P-4m2 InGaSb2(100) [zincblende (110)] on Fm-3m KI(100) by r²SCAN+rVV10 with HSE06 band edges => valence offset (film less substrate) 2.11 eV, conduction offset (film less substrate) -2.49 eV
NbMoCo6 (space group Pmm2) by r²SCAN+rVV10 => density of states within about 0.4 eV of the Fermi level 0.854 states/eV per atom, spin polarisation near the Fermi level -41.00 %, largest spin moment on one atom 1.393 μB
Na2LiVS4 (space group Pmn21, #31) by HSE06 hybrid DFT => computed band gap 2.21 eV
PbSe2 (space group Pa-3), P on Se's site, in the growth that favours it most by r²SCAN+rVV10 with HSE06 band edges (remark: further charges may be stable) => formation energy with Fermi level at valence band top (charge -3) 1.59 eV
RbK2BiSe3 (space group P213, #198) by r²SCAN+rVV10 => field gradient Vzz (Rb) -2.06 ×10²¹ V/m², field gradient's asymmetry (Rb) 0.00, quadrupole coupling size (Rb) 6.64 MHz, highest NQR line (Rb) 3.32 MHz, field gradient Vzz (Bi) -30.9 ×10²¹ V/m², field gradient's asymmetry (Bi) 0.00
NaBeP (space group P-6m2), (11-20) surface, 20.1 Å film by HSE12s => computed smallest direct gap 1.633 eV
SrIr6In12 (space group R-3m, #166) by r2SCAN meta-GGA => mean Bader charge (Sr) 1.46 e, mean Bader charge (Ir) -1.25 e, mean Bader charge (In) 0.50 e
PdTeCl2 (space group P-1) by rev-vdW-DF2 => magnetic moment 0.00 μB per atom
ZrZn2In (space group P4/mmm, #123) by r2SCAN meta-GGA => formation energy -0.36 eV per atom
ScZr2N2 (011) surface (space group Immm, #71), top layer Zr, then N by r2SCAN meta-GGA => outer atoms move out from slab middle (Zr) -0.10 Å
SiC (space group Imm2, #44), at 2 GPa by r2SCAN meta-GGA (remark: without LO-TO splitting) => highest zone-center phonon 899 cm⁻¹; vs measured: SiC (3-layer polytype, F-43m) at ambient pressure: highest zone-centre phonon = 795 cm⁻¹ (Raman)
CuAg2Au (space group P4/nmm, #129) by r2SCAN meta-GGA => permittivity at 633 nm (ε1) -13, permittivity at 633 nm (ε2) 2.9
In6Sn (space group R-3, #148) by r2SCAN meta-GGA => volume 26.9 Å³ per atom
Bi2SeS2 (space group R3m) by r²SCAN+rVV10 => magnetic moment 0.00 μB per atom
BaMg2AuIn (space group I4mm, #107) by r2SCAN meta-GGA => states at the Fermi level per eV per atom of its element (Ba 5d) 1.01, states at the Fermi level per eV per atom of its element (Au 5d) 0.061, states at the Fermi level per eV per atom of its element (In 5s) 0.049, states at the Fermi level per eV per atom of its element (In 5p) 1.42
BaReH9 (10-10) surface (space group P63/mmc, #194), top layer H, then 4 H, Re and 2 H by r2SCAN meta-GGA => surface energy 0.34 J/m²
Rb3Li2UCl9 (space group P-3m1, #164) by r²SCAN+U => site moments (U) 1.88 μB
monoclinic W18O49 by PBE0 => lattice constant a 14.026 Å, lattice constant b 3.769 Å, lattice constant c 17.687 Å, cell angle β 110.58 degrees; vs measured: a = 18.329, b = 3.784, c = 14.037 Å (polycrystal, powder X-ray diffraction, on the paper's own axes)
InGaSeTe (space group P3m1, #156), two-dimensional (2D) nanosheet, 3-layer by HSE06+D3 => cleavage energy 0.19 J/m²
CaIn2S4 (space group Cccm, #66), negative charge carriers (e⁻) by HSE06 + SOC => highest power factor over relaxation time (with a coefficient of at least 100 microvolt per K, 300 K) 13 ×10¹⁰ W/(m K² s)
Ba2NI (space group P63/mmc, #194), at 0.5 GPa by r2SCAN meta-GGA => lattice constant a 4.188 Å, lattice constant c 16.63 Å, density 5.464 g/cm³, mean distance to the nearest neighbour 3.020 Å, mean distance from the Ba site to its 3 nearest neighbours 2.815 Å
ZrNbO4F (space group P2221, #17) by r2SCAN meta-GGA => electron density of states mass 3.9 m_e, effective density of conduction states at 300 K 1.9e+20 per cm³, distance to the next conduction band 0.07 eV, hole mass 2.1 m_e, hole density of states mass 2.8 m_e, effective density of valence states at 300 K 1.2e+20 per cm³
Ca2PH (space group R-3m, #166) by r2SCAN meta-GGA => shear modulus 18 GPa, Young's modulus 46 GPa
Cs2ZnTeS (space group P21/m, #11) by r²SCAN+rVV10 => volume 39.5 Å³ per atom